First-principles data

crystal  space group  case  theory  remark  formation energy [eV per atom]  measured
orthorhombic MgBeB₆  Imma  -  r²SCAN+rVV10  -  0.1  -
ScPd6Sb  P4/mmm  -  DFT (r2SCAN)  -  -0.6  -
RbLaTeCl2  Cmcm  -  r²SCAN+rVV10  -  -2.3  -
tetragonal CaIn₂Ir₄Ge₄  I-42m  -  DFT (PBEsol)  -  -0.5  -
In2Sn2O7  Fd-3m  -  hybrid DFT (HSE06)  -  -1.5  -
trigonal BaMgAu₂Al₂  P-3m1  -  PET-MAD-S 1.6 (machine-learned potential)  -  -0.7  -
orthorhombic Cu₂CdGeTe₄  Ama2  -  DFT (PBEsol)  -  -0.1  -
tetragonal LaPt₂Zn₄  P4₂/mnm  -  r²SCAN+SOC  doubtful: it includes the strain energy of another functional's geometry  -0.7  -
U3Si  Pm-3m  -  DFT (r2SCAN)  -  -0.2  U3Si (I4/mcm): formation enthalpy = -105 kJ/mol (at 298 K, by calorimetry)
tetragonal Sc₃Pd₂Au  P4/mmm  -  MACE-MPA-0 (machine-learned potential)  -  -0.9  -
Ce4N2Te2Se  C2/m  -  r²SCAN+rVV10  -  -1.9  -
Co8Au  I4/mmm  -  DFT (r2SCAN)  -  0.1  -
tetragonal LiAg₅Sb₂O₈  P-4  -  DFT (r2SCAN)  -  -0.8  -
orthorhombic Sc₆Li₂CdGa₃  Immm  -  DFT (PBEsol)  -  -0.4  -
cubic Ca₃Ir₄Ge₁₃  Pm-3n  -  DFT (r2SCAN)  -  -0.4  -
rhombohedral Li₂NbBiO₆  R-3  -  r²SCAN+D3(BJ)-ATM  -  -2.1  -
Ta2RuSi2  P4/mbm  -  DFT (r2SCAN)  -  -0.6  -
rhombohedral MgB₂GeO₆  R-3  -  hybrid DFT (HSE06)  -  -2.4  -
monoclinic InAlOTe₂  Cm  -  r²SCAN+rVV10  -  -1.0  -
CaAl2GeO6  P21/c  -  DFT (r2SCAN)  -  -2.9  -
orthorhombic YBiCoS₅  Pmn2₁  -  r²SCAN+rVV10  -  -0.9  -
tetragonal LaScP  P4/nmm  -  DFT (r2SCAN)  -  -1.2  -
tetragonal Al₃P₂As  P-4m2  -  PET-OMat-S+D3(BJ) (machine-learned potential)  -  -0.5  -
trigonal Ba₃MnTi₂O₈  P-3m1  -  r²SCAN+U  -  -3.1  -
tetragonal Re₂Al  I4/mmm  -  PET-OMATPES (a learned potential that was trained on r²SCAN), at its own relaxed structure and not DFT's  -  -0.3  -
hexagonal NbRuSi  P-62m  -  DFT (r2SCAN)  -  -0.7  -
orthorhombic Na₂CaLaF₈  Pmmm  -  DFT (r2SCAN)  -  -3.5  -
hexagonal LiMgTl  P6₃/mmc  -  DFT (r2SCAN)  -  -0.2  -
tetragonal PbCd₃S₄  I-42m  -  MS1  -  -0.5  -
tetragonal LiAlSiS₄  I-4  -  PET-OMAD-S (machine-learned potential)  -  -1.0  -
Sr2ZrTaO6  Fm-3m  -  hybrid DFT (HSE06)  -  -3.1  -
GdHoTi₂O₇  Fd-3m  chemically disordered alloy  DFT (r2SCAN)  The cell didn't keep the structure that is given, since the atoms of one kind of site moved 0.10 Å together, so its values are those of a distorted form  -3.6  -